Simulation summary

cubic GaW4S8 (space group No. 216) was studied in DFT (r2SCAN), where its energy above hull (E_hull) equals 76 meV per atom, its cohesion energy equals 5.26 eV per atom, its density of states at the Fermi level equals 0.63 per eV per atom, its Sommerfeld constant without mass enhancement equals 19.4 mJ/(mol K²), its mass per unit volume equals 7.58 g/cm³ and its ΔEf with SOC equals -0.766 eV per atom.
Within DFT (r2SCAN), tetragonal EuCo2P2 (space group No. 139) is found to have an energy above hull (E_hull) of 0.0 meV per atom, a cohesion energy of 4.59 eV per atom, a density of states at the Fermi level of 0.63 per eV per atom, a Sommerfeld constant without mass enhancement of 7.45 mJ/(mol K²) and a mass per unit volume of 7.15 g/cm³. In experiments on it, the Sommerfeld coefficient is 23.7 mJ/(mol K²) (from 1.8 to 5 K, by relaxation calorimetry, on a single crystal).
Ba5Sn2 (space group Ibam) was studied in DFT (r2SCAN), where its energy above hull (E_hull) equals 61 meV per atom, its cohesion energy equals 2.98 eV per atom, its density of states at the Fermi level equals 0.17 per eV per atom, its Sommerfeld constant without mass enhancement equals 2.87 mJ/(mol K²), its mass per unit volume equals 4.94 g/cm³ and its ΔEf with SOC equals -0.600 eV per atom.
Within DFT (r2SCAN), orthorhombic Ca3Zn2Al9 (space group No. 71) is found to have an energy above hull (E_hull) of 64 meV per atom, a cohesion energy of 3.20 eV per atom, a density of states at the Fermi level of 0.31 per eV per atom, a Sommerfeld constant without mass enhancement of 10.2 mJ/(mol K²) and a mass per unit volume of 2.97 g/cm³.
Within DFT (r2SCAN), orthorhombic Ca6InGa2 (space group No. 71) is found to have an energy above hull (E_hull) of 34 meV per atom, a cohesion energy of 2.69 eV per atom, a density of states at the Fermi level of 0.73 per eV per atom, a Sommerfeld constant without mass enhancement of 15.48 mJ/(mol K²) and a mass per unit volume of 2.90 g/cm³.
Within DFT (r2SCAN), orthorhombic LaRh5P2 (space group No. 71) is found to have an energy above hull (E_hull) of 1 meV per atom, a cohesion energy of 5.66 eV per atom, a density of states at the Fermi level of 0.56 per eV per atom, a Sommerfeld constant without mass enhancement of 10.64 mJ/(mol K²) and a mass per unit volume of 9.45 g/cm³.
HfCuGa5 (space group P4/mmm) was studied in DFT (r2SCAN), where its energy above hull (E_hull) equals 84 meV per atom, its cohesion energy equals 3.69 eV per atom, its density of states at the Fermi level equals 0.30 per eV per atom, its Sommerfeld constant without mass enhancement equals 5.04 mJ/(mol K²), its mass per unit volume equals 8.47 g/cm³ and its ΔEf with SOC equals -0.193 eV per atom.
Within DFT (r2SCAN), orthorhombic Co2Ni3 (space group No. 43) is found to have an energy above hull (E_hull) of 113 meV per atom, a cohesion energy of 4.59 eV per atom, a density of states at the Fermi level of 1.03 per eV per atom, a Sommerfeld constant without mass enhancement of 12.15 mJ/(mol K²) and a mass per unit volume of 9.09 g/cm³. As measured, Co0.4Ni0.6 (alloy, Fm-3m) has a density of 9 g/cm³ (film, electrodeposited).
Zr2Mo (space group Fd-3m) was studied in DFT (r2SCAN), where its energy above hull (E_hull) equals 87 meV per atom, its cohesion energy equals 5.65 eV per atom, its density of states at the Fermi level equals 0.89 per eV per atom, its Sommerfeld constant without mass enhancement equals 6.33 mJ/(mol K²) and its mass per unit volume equals 7.50 g/cm³.
trigonal TlMnTeO6 (space group No. 149) was studied in DFT (r2SCAN), where its energy above hull (E_hull) equals 34 meV per atom, its cohesion energy equals 4.04 eV per atom, its density of states at the Fermi level equals 0.22 per eV per atom, its Sommerfeld constant without mass enhancement equals 4.59 mJ/(mol K²), its mass per unit volume equals 6.86 g/cm³ and its ΔEf with SOC equals -1.282 eV per atom.
Mg2Zn3 (space group Cmce) was studied in DFT (r2SCAN), where its energy above hull (E_hull) equals 49 meV per atom, its cohesion energy equals 1.67 eV per atom, its density of states at the Fermi level equals 0.21 per eV per atom, its Sommerfeld constant without mass enhancement equals 2.50 mJ/(mol K²) and its mass per unit volume equals 4.64 g/cm³.
tetragonal Zn2InSiAs4 (space group No. 121) was studied in DFT (r2SCAN), where its energy above hull (E_hull) equals 57 meV per atom, its cohesion energy equals 2.92 eV per atom, its density of states at the Fermi level equals 0.44 per eV per atom, its Sommerfeld constant without mass enhancement equals 8.24 mJ/(mol K²) and its mass per unit volume equals 5.13 g/cm³.
LaSc4Ag5 (space group P4/mmm) was studied in DFT (r2SCAN), where its energy above hull (E_hull) equals 10 meV per atom, its cohesion energy equals 3.70 eV per atom, its density of states at the Fermi level equals 0.71 per eV per atom, its Sommerfeld constant without mass enhancement equals 16.7 mJ/(mol K²) and its mass per unit volume equals 6.72 g/cm³.
monoclinic La3AuAl3 (space group No. 12) was studied in DFT (r2SCAN), where its energy above hull (E_hull) equals 60 meV per atom, its cohesion energy equals 4.28 eV per atom, its density of states at the Fermi level equals 0.69 per eV per atom, its Sommerfeld constant without mass enhancement equals 11.48 mJ/(mol K²), its mass per unit volume equals 6.12 g/cm³ and its ΔEf with SOC equals -0.576 eV per atom.
cubic YRuZn4 (space group No. 216) was studied in DFT (r2SCAN), where its energy above hull (E_hull) equals 0.0 meV per atom, its cohesion energy equals 3.05 eV per atom, its density of states at the Fermi level equals 0.53 per eV per atom, its Sommerfeld constant without mass enhancement equals 7.50 mJ/(mol K²) and its mass per unit volume equals 8.11 g/cm³.
Within DFT (r2SCAN), tetragonal Pd12Bi3Te (space group No. 123) is found to have an energy above hull (E_hull) of 54 meV per atom, a cohesion energy of 3.84 eV per atom, a density of states at the Fermi level of 0.75 per eV per atom, a Sommerfeld constant without mass enhancement of 28.2 mJ/(mol K²), a mass per unit volume of 12.27 g/cm³ and a ΔEf with SOC of -0.154 eV per atom.
Within r²SCAN+rVV10, tetragonal BaMnSb2 (space group No. 139) is found to have an energy above hull (E_hull) of 10 meV per atom, a cohesion energy of 3.63 eV per atom, a density of states at the Fermi level of 0.13 per eV per atom, a Sommerfeld constant without mass enhancement of 1.16 mJ/(mol K²), a mass per unit volume of 5.96 g/cm³ and a ΔEf with SOC of -0.815 eV per atom.
tetragonal Ru2PdGa4 (space group No. 139) was studied in DFT (r2SCAN), where its energy above hull (E_hull) equals 85 meV per atom, its cohesion energy equals 4.42 eV per atom, its density of states at the Fermi level equals 0.40 per eV per atom, its Sommerfeld constant without mass enhancement equals 6.58 mJ/(mol K²) and its mass per unit volume equals 9.21 g/cm³.
Within DFT (r2SCAN), ScPt6In (space group P4/mmm) is found to have an energy above hull (E_hull) of 0.0 meV per atom, a cohesion energy of 5.86 eV per atom, a density of states at the Fermi level of 0.69 per eV per atom, a Sommerfeld constant without mass enhancement of 12.96 mJ/(mol K²), a mass per unit volume of 17.3 g/cm³ and a ΔEf with SOC of -0.758 eV per atom.
tetragonal Nb5Cr4Ru (space group No. 123) was studied in DFT (r2SCAN), where its energy above hull (E_hull) equals 142 meV per atom, its cohesion energy equals 5.21 eV per atom, its density of states at the Fermi level equals 0.66 per eV per atom, its Sommerfeld constant without mass enhancement equals 15.5 mJ/(mol K²) and its mass per unit volume equals 8.54 g/cm³.
Within DFT (r2SCAN), orthorhombic Li4Sr3As4 (space group No. 71) is found to have an energy above hull (E_hull) of 0.0 meV per atom, a cohesion energy of 3.23 eV per atom, a density of states at the Fermi level of 0.017 per eV per atom, a Sommerfeld constant without mass enhancement of 0.4 mJ/(mol K²) and a mass per unit volume of 4.12 g/cm³.
NaIr2Ga2 (space group P4/mbm) was studied in DFT (r2SCAN), where its energy above hull (E_hull) equals 0.0 meV per atom, its cohesion energy equals 4.60 eV per atom, its density of states at the Fermi level equals 0.22 per eV per atom, its Sommerfeld constant without mass enhancement equals 2.60 mJ/(mol K²), its mass per unit volume equals 11.75 g/cm³ and its ΔEf with SOC equals -0.380 eV per atom.
Within DFT (r2SCAN), monoclinic Ti2Ta4C3P3 (space group No. 15) is found to have an energy above hull (E_hull) of 0.0 meV per atom, a cohesion energy of 7.19 eV per atom, a density of states at the Fermi level of 0.23 per eV per atom, a Sommerfeld constant without mass enhancement of 6.6 mJ/(mol K²), a mass per unit volume of 9.99 g/cm³ and a ΔEf with SOC of -0.999 eV per atom.
Within r²SCAN+rVV10, tetragonal Cs2Y2Bi2S (space group No. 139) is found to have an energy above hull (E_hull) of 0.0 meV per atom, a cohesion energy of 3.90 eV per atom, a density of states at the Fermi level of 0.28 per eV per atom, a Sommerfeld constant without mass enhancement of 4.62 mJ/(mol K²), a mass per unit volume of 5.49 g/cm³ and a ΔEf with SOC of -1.265 eV per atom.